## SbSeI (Pnma)
GGA-PBE results
E_f: -0.32 eV per atom
measured: formation enthalpy = -22.3 kcal/mol (vapour pressure measurement)

## C12H12O3 (P-1)
r²SCAN+rVV10 results
mh at 15° to the (001) plane normal: 3.2 m_e
hole effective mass at 8° from the b axis: 6.9 m_e
hole effective mass at 14° from the a axis: 13 m_e

## Co2YSiB (I4mm)
r2SCAN meta-GGA results
shortest Co–B bond length: 2.08 angstrom
shortest Co–Si bond length: 2.23 angstrom
shortest Y–Co bond length: 2.85 angstrom

## Heusler FeCo2Ge (Fm-3m), +1.2% uniaxial strain along [110]
HSE06 hybrid DFT results
lowest optical-branch frequency at the BZ center (negative for an imaginary mode): 195.2 cm^-1

## Cd3Hg4Se2Te5 (R3m)
HSE06 hybrid DFT results
volume: 33.5 Å^3/atom

## Ba2Mn3(SeO3)6 (P21/c)
r²SCAN+U results
Bader partial charge averaged over Ba sites: 1.70 e
Bader partial charge averaged over Mn sites: 1.78 e
Bader partial charge averaged over Se sites: 2.06 e
Bader partial charge averaged over O sites: -1.17 e

## CuTcF7 (C2/c)
r2SCAN meta-GGA results
electron effective mass at 25° from the normal to the ab plane: 16 m_e

## open-framework Si (Si24) (Cmcm)
HSE06 + SOC results
undoped conductivity σ divided by scattering time τ at 600 K: 0.00039 ×10¹⁸ per Ω m s
undoped conductivity σ divided by scattering time τ at 900 K: 0.019 ×10¹⁸ per Ω m s

## CH4N2Se (P-421m)
DFT-LDA results
volume: 12.5 Å^3/atom

## Ag3AsO4 (R3c), +1% uniaxial strain along [11-20]
GGA-PBEsol results
volume: 14.2 Å^3/atom
measured: unstrained Ag3AsO4 (P-43n): volume = 14.31 Å³/atom (diffraction)

## C4H4CdCl2N6 (C2/c)
r²SCAN+rVV10 results
C46: 2.6 GPa

## VLuO3 perovskite
r²SCAN+U results
Bader partial charge averaged over Lu sites: 2.20 e
Bader partial charge averaged over V sites: 1.92 e
Bader partial charge averaged over O sites: -1.37 e

## TbNiGe2 (Cmcm)
r2SCAN meta-GGA results
mean imaginary dielectric constant ε₂ due to interband transitions at wavelengths of 800 to 2500 nm: 27

## CaLi2GeO4 (I-42m)
r2SCAN meta-GGA results
lithium electric field gradient (Vzz): 0.30 ×10²¹ V/m²
asymmetry parameter of the electric field gradient at Li: 0.00
magnitude of the Li quadrupole coupling constant: 0.288 MHz
highest-frequency Li NQR line: 0.144 MHz
calcium electric field gradient (Vzz): 1.74 ×10²¹ V/m²
asymmetry parameter of the electric field gradient at Ca: 0.00

## CrHgSeO6 (C2)
r2SCAN meta-GGA results
magnetization M: 0.00 μB per atom

## Ga2Si2O7 (C2/c)
r2SCAN meta-GGA results
remark: without LO-TO splitting
highest Γ-point phonon frequency: 1120 cm^-1

## Nb3Cr2Mo3 (Immm)
r2SCAN meta-GGA results
volume: 15.5 Å^3/atom

## CaMgPO4F (C2/c), electrons
r²SCAN + SOC results
S (900 K, doping 1e+18 cm⁻³): -551 uV/K
S (900 K, doping 1e+19 cm⁻³): -354 uV/K
S (900 K, doping 1e+20 cm⁻³): -169 uV/K

## GaZnNi (P4/nmm)
r2SCAN meta-GGA results
magnetization M: 0.00 μB per atom

## InBaO3 (Pm-3m), (110) slab
r2SCAN meta-GGA results
work function φ: 5.81 eV

## K3Y3ZrSe8 (R-3m)
r²SCAN+rVV10 results
K 3p orbital occupancy per atom: 6.0
normalized first moment of the occupied K 3p projected density of states about the VBM: -13.24 eV
Y 4d orbital occupancy per atom: 1.8
Zr 4d orbital occupancy per atom: 2.5
Se 4p orbital occupancy per atom: 4.8
normalized first moment of the occupied Se 4p projected density of states about the VBM: -1.73 eV

## Ca2YZn3 (P4/mmm)
r2SCAN meta-GGA results
C_abs/V of a small sphere in water (400–700 nm): 24 μm²/μm³
C_abs/V of a small sphere in water (700–1350 nm): 8.4 μm²/μm³

## Ta2CaO6 (P42/mnm)
r2SCAN meta-GGA results
E_f: -3.22 eV per atom

## Ca2HgSe3 (P-3m1)
r²SCAN+rVV10 results
magnetization M: 0.00 μB per atom

## VCaLi3N3 (R-3)
r2SCAN meta-GGA results
E_f: -1.04 eV per atom

## AlN, substitutional As on the N site (As_N), in the growth that favours it most
r²SCAN with HSE06 band edges results
formation energy for EF in the middle of the band gap: 3.72 eV

## chalcopyrite SnCdP2
r2SCAN meta-GGA results
volume: 25.5 Å^3/atom

## Al2Ga3P3Sb2 (R3m), (11-20) slab, 8.1 Å film
MACE-MPA-0 (machine-learned potential) results
surface formation energy: 0.49 J/m^2

## amorphous Hf64La36 oxynitride with 13% N
r²SCAN with HSE06's shift results
remark: a learned potential made the glass
calculated Tauc gap: 4.051 eV
index of refraction at 633 nm: 2.158

## Rb2NiVS4 (Fddd)
r²SCAN+rVV10 results
average atomic basin volume of rubidium from Bader analysis: 27.6 Å³
average atomic basin volume of nickel from Bader analysis: 12.8 Å³
average atomic basin volume of vanadium from Bader analysis: 9.7 Å³
average atomic basin volume of sulfur from Bader analysis: 31.6 Å³

## ScYLa6 (P4/mmm)
r2SCAN meta-GGA results
ρλ along the worst axis: 44.8 ×10⁻¹⁶ Ω m²

## MoTi (Pmmn)
r2SCAN meta-GGA results
Bader partial charge averaged over Ti sites: 0.80 e
Bader partial charge averaged over Mo sites: -0.80 e